Computed values

BaHf3N4 (P63/mmc), carbon substituting for nitrogen (3-fold site), 1/24 substitution by HSE06 → average DOS within approximately ±0.4 eV of the Fermi level 0.220 states/eV per atom
TaZr on amorphous SiO2 by r2SCAN with HSE06 band edges (remark: a learned potential made the glass; doubtful) → Schottky barrier to the valence band 5.571 eV
Sc2InAl3N6 (P-3m1) by PBEsol → bulk modulus B0 227 GPa
beryllium telluride (110)/beryllium interface by r2SCAN → specific interfacial energy 2.00 J/m²
Y6AuTe3S2 (C2/m) by r2SCAN+rVV10 → R(450 nm) 25 %, R(550 nm) 31 %, R(633 nm) 38 %, R(650 nm) 40 %
ScTi2Co2 (I4/mmm) by r2SCAN → optical dielectric constant (real part, 633 nm) 7.0, imaginary relative permittivity (2nk) at 633 nm 22
HfCrAl5 (P4/mmm) by r2SCAN → imaginary part of the dielectric constant due to interband transitions at 0.5 eV 30, imaginary part of the dielectric constant due to interband transitions at 0.75 eV 25, imaginary part of the dielectric constant due to interband transitions at 1 eV 18, imaginary part of the dielectric constant due to interband transitions at 1.25 eV 17, imaginary part of the dielectric constant due to interband transitions at 1.5 eV 16, imaginary part of the dielectric constant due to interband transitions at 2 eV 17
Ta2RhAl3 (P63/mmc) by r2SCAN → stiffness coefficient c11 330 GPa, stiffness coefficient c12 105 GPa, stiffness coefficient c13 123 GPa, stiffness coefficient c33 358 GPa, stiffness coefficient c44 122 GPa
Rb8O2Cl3 (C2/m) by r2SCAN+rVV10 → μ_0M_s 0.021 T, spin polarisation P(EF) 57 %
Pb4Ga4GeS12 (P-421c), +1.2% (001) biaxial strain by r2SCAN+rVV10 → average volume per atom 23.7 A^3/atom; vs lab value: unstrained Pb4Ga4GeS12 (P-421c): volume 23.43 Å³/atom (293 K, diffraction)
SrNi2Ge (R-3m) by r2SCAN, from the Fermi surface → directionally averaged Drude plasma energy 5.42 eV
Mg16HfAl12 (R3m) by r2SCAN → average Bader volume of Mg 8.2 Å^3, average Bader volume of Hf 23.2 Å^3, average Bader volume of Al 34.2 Å^3
FeGaSn (Pmmm) by LDA (remark: not the ground state; doubtful) → calculated VBM–CBM gap 0.00 eV
ScIr6Sn (Fm-3m) by r2SCAN → modulus of rigidity 118 GPa, tensile modulus 309 GPa
BaTiO3 (C2221), vacant barium site, direct coordinates 0.01 0.33 0.1, Wyckoff symbol 8c by r2SCAN with HSE06 band edges → PL FWHM (300 K, electron capture, initial charge +3) 0.81 eV
MgHgSn2As4 (I-4), Al on Mg's site by HSE06 (remark: further charges may be stable) → trap level Et − Ev (+/0) 0.46 eV, trap depth Ec − Et (+/0) 0.00 eV
TiGe (P213), on the lattice of CrGe by r2SCAN → lowest optical phonon frequency at Γ (imaginary shown as negative) 38.28 1/cm
Cs8Sn7TeI8O48 (P3) by r2SCAN → net magnetic moment μ 0.00 Bohr magnetons per atom
ramsdellite-type TiO2, under 10 GPa by PBEsol → lowest optical phonon frequency at Γ (imaginary shown as negative) 100.8 1/cm
CaNiSn2 (Cmcm) by r2SCAN → ρ_calc 6.08 g/cm^3, energy above the convex hull of competing phases 11 meV/atom, atomization energy per atom 3.76 eV/atom, electronic DOS g(EF) 0.41 per eV per atom
Hf3O3N2 (Cmcm), vacant hafnium site, direct coordinates 0 0.19 0.25, Wyckoff symbol 4c by r2SCAN with HSE06 band edges → unpaired electron count at charge +2 0.00, unpaired electron count at charge +1 1, unpaired electron count at charge 0 0.00, unpaired electron count at charge -4 0.00
HfRhPtZn (I-4m2) by PBEsol → ΔHf -0.87 eV/atom
TiW2 (Fd-3m) by r2SCAN → average DOS within approximately ±0.4 eV of the Fermi level 0.467 states/eV per atom
ordered Ge0.75Sn0.25O2 (P2/m) by rigid-ion Morse (force field) → average volume per atom 10.0 A^3/atom